Simulation summary

Crystal	Space group	Case	Functional	Remark	Result	experiment
anatase (TiO2)	-	under biaxial strain of +1% in the (001) plane	PBE	-	CBM effective mass 0.60 m0	unstrained TiO2 (anatase, I41/amd): electron mass = 1 m_e (smallest effective mass, slightly oxygen-deficient)
tetragonal AgMo3	P4/mmm	-	PBEsol	-	lowest Γ-point phonon frequency excluding acoustic modes (imaginary reported as negative) 146.7 cm-1	-
rhombohedral NaMg3Tl3Pb	R-3m	-	r2SCAN	-	heat of formation -0.09 eV atom⁻¹	-
rhombohedral KGdSe2	R-3m	-	r2SCAN	-	density 4.96 g cm⁻³; decomposition energy ΔE_d (compound minus competing phases) -195 meV per atom; E_coh 4.50 eV atom⁻¹	-
rhombohedral La2PtGe(10-14) surface	R-3m	-	r2SCAN	-	work function Φ 3.64 eV	-
SrMg5Sn3	P4/mmm	-	r2SCAN	-	net magnetic moment μ 0.00 μB per atom	-
monoclinic NbSeSCl2	Cm	-	r²SCAN+rVV10	-	theoretical offset of the lowest direct gap above the band gap E_g in a free-standing single layer 0.00 eV; ionisation energy of a free-standing layer 5.73 eV; vacuum-level shift from one side of a freestanding layer to the other 0.29 eV; theoretical band gap shift of the free-standing single layer relative to the bulk 0.36 eV; net sheet magnetisation of a free-standing layer 0 μB per nm²	-
BN	P-6m2	-2% biaxial strain in the (0001) plane	rev-vdW-DF2	-	V/N 8.6 A^3/atom	unstrained BN (F-43m): volume = 5.91 Å³/atom (diffraction)
B2 IrAl	Pm-3m	-	AM05	doubtful	N(E) within ~0.2 eV of E_F 0.230 states/eV per atom	-
FeSi-type OsSi	P2_13	-	PET-OMAD-S (machine-learned potential)	-	V/N 13.3 A^3/atom	volume = 13.22 Å³/atom (diffraction)
monoclinic Bi2GaSe4Cl	C2/m	-	r2SCAN	-	V/N 26.6 A^3/atom	-
ZrTe2	P-3m1	sheet, 3 layers	LDA	-	cleavage energy 0.38 J/m²	-